BaInP2N5 (P212121)
functional: r2SCAN+rVV10
volume: 13.9 Å3/atom

CaLaNi2Si4 (Amm2)
functional: OFR2
volume: 17.1 Å3/atom

Ni2BiSbAs2 (P21)
functional: MS2
density of states within about 0.4 eV of the Fermi energy: 0.386 states/eV per atom

SrIn3Bi2 (C2/m)
functional: r2SCAN+rVV10
average Bader charge of Sr: 1.37 e
average Bader charge of In: 0.08 e
average Bader charge of Bi: -0.80 e

Pb2HgUO8 (Pmmm)
functional: r2SCAN
ρ: 9.25 g cm⁻³
energy above the lowest-energy combination of other phases: 61 meV/atom
cohesive energy per atom: 4.44 eV/atom

ZnMnGe2O6 (C2/c)
functional: r2SCAN+U
m*_DOS (electrons): 0.35 m0
300 K effective density of conduction-band states NC: 5.2e+18 per cm³
energy offset of the next same-spin conduction band: 1.79 eV
mh*: 11 m0
hole DOS effective mass: 10 m0
valence band effective density of states Nv at 300 K: 8e+20 per cm³

GdCrCl6 (C2)
functional: r2SCAN+U+rVV10
ΘCW: -4.1 K

Sr2RuRhGe2 (P-4m2)
functional: r2SCAN
nearest-neighbour bond length d(Rh–Ge): 2.49 Å
nearest-neighbour bond length d(Ru–Ge): 2.49 Å
nearest-neighbour bond length d(Sr–Ru): 3.19 Å

YVCo2Sb2 (Pmn21)
functional: r2SCAN shifted to the HSE06 gap
refractive index along the a axis at 589 nm: 5.62
b-axis refractive index at 589 nm: 6.30
c-axis refractive index at 589 nm: 5.80

SrCa3Te4 (Cmmm)
functional: r2SCAN+rVV10
computed direct band gap with SOC: 1.65 eV

Hf3Ti2C2N3(0 1 0) surface (Imm2), 6.7-Å-thick slab
functional: PBEsol
computed Eg: 0.00 eV

ZrAuCu (I4mm)
functional: MS-B86bl
density of states within about 0.2 eV of the Fermi energy: 0.517 states/eV per atom
Fermi velocity averaged over the Fermi surface: 2.293 10⁵ m/s

CrTaF6 (I4/mmm)
functional: r2SCAN
net magnetic moment μ: 0.00 μB/atom

YAgIn3 (I4mm)
functional: r2SCAN
nearest-neighbour bond length d(Ag–In): 2.60 Å
nearest-neighbour bond length d(Y–In): 3.39 Å

FeIr2Zn (P4/mmm), +1% biaxial strain in the (001) plane
functional: PBEsol
volume: 13.2 Å3/atom

cinnabar (HgS) (P3221), Li on Hg's site
functional: r2SCAN+rVV10 with HSE06 band edges
remark: further charges may be stable
zero-phonon energy for electron capture at a centre of charge 0: 1.80 eV
average phonon energy for electron capture in charge state 0: 7 meV

CoTeO4 (P21/c)
functional: r2SCAN+U shifted to the HSE06 gap
refractive index n for 589 nm light polarised at 16° to the c axis: 2.16
b-axis refractive index at 589 nm: 2.19
RI at 589 nm (vibration direction 38° from a): 2.28

RbTlCa2F6 (Fm-3m)
functional: r2SCAN shifted to the HSE06 gap+SOC
optical absorption edge at 10 μm⁻¹ (direct transitions only): 6.20 eV
589 nm absorption coefficient due to k-conserving transitions: 0.00 per μm
maximum theoretical PV efficiency for a 0.5-micrometer-thick absorber (direct absorption only): 0.0 %

rutile VO2 (P42/mnm), (110) biaxial strain, ε = +1.5%
functional: r2SCAN
volume: 10.0 Å3/atom
measured: unstrained VO2 (P42/mnm): volume = 9.77 Å³/atom (diffraction)

MnFeF4 (Pnc2)
functional: r2SCAN+U
principal EFG component Vzz at the Mn site: -2.38 ×10²¹ V/m²
quadrupole asymmetry parameter for manganese: 0.76
magnitude of the Mn quadrupole coupling constant: 19.0 MHz
highest ν_NQR(Mn): 5.23 MHz
principal EFG component Vzz at the Fe site: 20.8 ×10²¹ V/m²
quadrupole asymmetry parameter for iron: 0.02

KTaO3/La0.5Bi0.5ScO3 on La0.5Bi0.5ScO3(001)
functional: a dielectric-dependent hybrid+SOC
band offset VBM(KTaO3) − VBM(La0.5Bi0.5ScO3): -0.813 eV
computed band gap of KTaO3: 3.669 eV
computed band gap of La0.5Bi0.5ScO3: 3.841 eV

InGa4Bi (F-43m)
functional: r2SCAN
Fermi-level DOS including spin-orbit effects: 0.46 per eV per atom

zincblende ZnSe (F-43m)
functional: r2SCAN+rVV10
bulk modulus: 68 GPa
measured: bulk modulus = 64.57 GPa

KAl5S8 (C2/m)
functional: r2SCAN
nearest-neighbour bond length d(Al–S): 2.33 Å
nearest-neighbour bond length d(K–S): 3.24 Å

AmSeS (P21/c)
functional: r2SCAN
PDOS(EF) of americium 6d orbitals per eV per atom of Am: 0.11
PDOS(EF) of americium 5f orbitals per eV per atom of Am: 2.12
PDOS(EF) of selenium 4p orbitals per eV per atom of Se: 0.36
PDOS(EF) of sulfur 3p orbitals per eV per atom of S: 0.42

YCrTiO6 (Cc)
functional: r2SCAN+U
C44: 78.5 GPa
C55: 67.9 GPa
C66: 73.2 GPa
C15: -18.0 GPa
C25: 32.8 GPa
C35: 9.1 GPa

TiBiS2 (P-6m2), [11-20]–[0001] shear strain: +5.4%
functional: LDA
lowest optical phonon frequency at Γ (imaginary shown as negative): 42.25 1/cm

α-Ga4GeO8 (C2/m)
functional: r2SCAN
mean onsite force constant of the gallium atoms: 336 N/m
mean onsite force constant of the germanium atoms: 410 N/m
mean onsite force constant of the oxygen atoms: 272 N/m

Sn3PbO8 (Pm), (001) biaxial strain, ε = +1%
functional: r2SCAN
computed Eg (direct): 1.061 eV

Zn3Si (Cmmm)
functional: HSE06
density of states within about 0.2 eV of the Fermi energy: 0.280 states/eV per atom
Fermi velocity averaged over the Fermi surface: 12.28 10⁵ m/s

CaAu4Ga2 (I4/mmm)
functional: r2SCAN
per-atom electron population of the occupied Au(5d) states: 9.7
EF-referenced center of mass of the occupied Au 5d partial DOS: -4.97 eV
per-atom electron population of the occupied Ga(4s) states: 1.3
EF-referenced center of mass of the occupied Ga 4s partial DOS: -6.92 eV
per-atom electron population of the occupied Ga(4p) states: 2.5
EF-referenced center of mass of the occupied Ga 4p partial DOS: -4.30 eV

Y2NbIr4Ge3 (P-4m2)
functional: r2SCAN
interband part of Im ε(ω) at a photon energy of 0.5 eV: 54
interband part of Im ε(ω) at a photon energy of 0.75 eV: 25
interband part of Im ε(ω) at a photon energy of 1 eV: 23
interband part of Im ε(ω) at a photon energy of 1.25 eV: 18
interband part of Im ε(ω) at a photon energy of 1.5 eV: 16
interband part of Im ε(ω) at a photon energy of 2 eV: 14